Experiment gives GeF2 (P212121) a volume of 16.73 Å³/atom (diffraction). With r²SCAN, we obtain for GeF2 [P212121] a volume per atom of 16.3 Å³ per atom.